Calculated properties

HSE06@PBE gives beta-Li3Sb (-0.75% uniaxial strain parallel to [111]) a theoretical lowest direct bandgap of 3.060 eV. In experiments on Li3Sb (Fm-3m), the smallest direct gap is 3.1 eV (film, optical).